{"compound": "SrMo₂O₇", "space_group": "R3̄m, no. 166", "method": "HSE", "computed band gap [eV]": 5.39}
{"compound": "Sr₂Bi₂O₅", "space_group": "Ima2, no. 46", "method": "HSE", "computed band gap [eV]": 2.68}
{"compound": "La₄CuZnRh₂O₁₂", "space_group": "P1̄, no. 2", "method": "HSE", "computed band gap [eV]": 0.97}
{"compound": "CeTiGe(001) slab", "space_group": "I4/mmm, no. 139", "system": "7.9 Å film", "method": "GGA-PBEsol", "computed band gap [eV]": 0.00, "measured": "bulk CeTiGe (P4/nmm): band gap = 0 eV (a metal, no gap)"}
{"compound": "Cr2O3", "system": "(010) film, about 8 Å thick, with V for the outermost Cr", "method": "HSE", "remark": "doubtful: the run may have ended in a false, metastable or unconverged electronic or spin state", "computed band gap [eV]": 0.00}
{"compound": "La₂(O₂)₃", "space_group": "R3̄c, no. 167", "method": "HSE", "computed band gap [eV]": 5.67}
{"compound": "TbNi(SO₄)(OH)₃", "space_group": "Pnma, no. 62", "method": "HSE", "remark": "4f levels left out", "computed band gap [eV]": 5.66}
{"compound": "ScGe2NbO8", "space_group": "I-4", "method": "CAM-B3LYP", "computed band gap [eV]": 7.83}
{"compound": "SnSSe", "space_group": "P63mc", "system": "+2% biaxial strain in the (0001) plane", "method": "r²SCAN+D3(BJ)", "computed band gap [eV]": 0.98, "measured": "SnSSe (alloy, P-3m1): band gap = 1.59 eV (nanostructure, diffuse reflectance)"}
{"compound": "Y₂SbTe", "space_group": "C2/m, no. 12", "method": "HSE", "computed band gap [eV]": 0.00}
{"compound": "GdMoO4Br", "space_group": "P-1", "method": "r²SCAN", "computed band gap [eV]": 2.17}
{"compound": "CeMn₂I₈", "space_group": "C2/m, no. 12", "method": "HSE", "computed band gap [eV]": 1.60}